CaGeTe2 (C2/m, no. 12)
functional: PBEsol
average volume per atom: 28.7 Å3/atom

Ni2BiS (I-42d, no. 122)
functional: r2SCAN
bare plasma frequency ω_pl: 2.96 eV
square root of the mean-square Fermi velocity: 4.43 ×10⁵ m/s
bulk resistivity × electron mean free path: 26.9 ×10⁻¹⁶ Ω m²
minimum plasma frequency: 2.80 eV
largest principal plasma frequency: 3.27 eV
resistivity–mean free path product along the best axis: 21.9 ×10⁻¹⁶ Ω m²

w-aluminium nitride, carbon on the aluminum site
functional: DD-RSH-CAM
free-to-bound emission linewidth at 300 K (hole capture in charge state 0): 0.82 eV

Y2Cu3AgAl4 (P-4m2)
functional: r2SCAN
remark: metallic, and in good metals electrons carry most of the heat
B/G ratio: 2.23
longitudinal speed of sound: 5.36 km/s
transverse sound velocity: 2.84 km/s
average sound velocity: 3.17 km/s
θ_Debye: 362 K
minimum lattice thermal conductivity: 0.90 W/m·K

Y2NiPd (Pmc21, no. 26)
functional: r2SCAN
color coordinate L*: 78
CIELAB a*: 0.00
b* coordinate in CIELAB colour space: 4
C*_ab: 4

ZnRhF6 (R-3, no. 148)
functional: r2SCAN
energy above hull (E_hull): 0.0 meV per atom
cohesive energy: 3.57 eV per atom
calculated density: 4.79 g/cc

C2H8Br2N2Zn (Ima2, no. 46)
functional: r²SCAN+rVV10
calculated band gap E_g: 4.73 eV

ordered Sn0.5Ge0.5Se2 (P-42c, no. 112)
functional: r²SCAN+rVV10 and r²SCAN
dimensionless Fröhlich coupling strength for electrons: 0.519
electron polaron binding energy: 10 meV
polaron-renormalized electron effective mass: 0.19 m_e
Fröhlich coupling constant α for holes: 0.840
binding energy of the hole polaron: 16 meV
m* (hole polaron): 0.48 m_e

MnFe3Ir12 (P4/mmm, no. 123)
functional: r2SCAN
calculated band gap E_g: 0.00 eV

Ni3Zn4 (P63/m, no. 176)
functional: r2SCAN
bulk elastic modulus: 151 GPa

Zr5Se8 (Cm)
functional: r²SCAN+rVV10
Bader partial charge averaged over Zr sites: 1.81 e
Bader partial charge averaged over Se sites: -1.13 e

YMnCo3B (P6/mmm, no. 191)
functional: r2SCAN
avg. Bader vol. (Y): 14.4 Å3
avg. Bader vol. (Mn): 13.5 Å3
avg. Bader vol. (Co): 13.7 Å3
avg. Bader vol. (B): 8.7 Å3

CrCo3P4 (Pm), (10-1) surface, ending in P over CrCoP
functional: r2SCAN
work function φ: 4.98 eV

yttrium gallium garnet (YGG)
functional: r2SCAN
calculated band gap E_g: 4.27 eV
experiment: optical gap 5.5 eV (295 K, absorption onset)

ordered Y2Te2.5Se0.5 (C2/m, no. 12)
functional: r²SCAN+rVV10
bare plasma frequency ω_pl: 0.47 eV
square root of the mean-square Fermi velocity: 2.21 ×10⁵ m/s
bulk resistivity × electron mean free path: 532 ×10⁻¹⁶ Ω m²
minimum plasma frequency: 0.33 eV
largest principal plasma frequency: 0.53 eV
resistivity–mean free path product along the best axis: 427 ×10⁻¹⁶ Ω m²

Ca3Cu2 (P4/mbm, no. 127)
functional: r2SCAN
remark: metallic, and in good metals electrons carry most of the heat
B/G ratio: 2.43
longitudinal speed of sound: 4.09 km/s
transverse sound velocity: 2.11 km/s
average sound velocity: 2.36 km/s
θ_Debye: 237 K
minimum lattice thermal conductivity: 0.52 W/m·K